DFT-r2SCAN run on Y2Ni2In in Cmmm finished: volume = 20.3 Å³/atom
DFT-HSE06 run on Tl2PdCl3Br in Amm2, +0.8% uniaxial strain along [001] finished: calculated Eg^dir = 2.641 eV
r2SCAN+rVV10 run on LaAsO3 in R-3m finished: ΔHf = -2.52 eV/atom
DFT-r2SCAN run on Mg4Au2Ga3 in P-1 finished: CIELAB lightness = 88, a* value = -1, CIELAB b* (+ yellow, − blue) = 0.00, CIE 1976 a,b chroma = 1
r2SCAN+rVV10 run on Cs2NaRhCl6 in Fm-3m finished: avg. Bader charge (Cs) = 0.87 e, avg. Bader charge (Na) = 0.89 e, avg. Bader charge (Rh) = 1.05 e, avg. Bader charge (Cl) = -0.61 e
DFT-r2SCAN run on PdPt15Zn4 in P4/mmm finished: Fermi-level DOS including spin-orbit effects = 0.85 per eV per atom
MS2 run on omeiite (OsAs2) in Pnnm finished: calculated energy band gap = 0.75 eV; vs experimental value: optical gap 0.9 eV (at 300 K, by optical reflection, on a polycrystal)
DFT-HSE06 run on AgCuGa2Se4 in I-4, Se self-interstitial (Se_i) finished: (1+/0) thermodynamic transition level above the valence band edge = 0.06 eV, (1+/0) thermodynamic transition level below the conduction band edge = 1.25 eV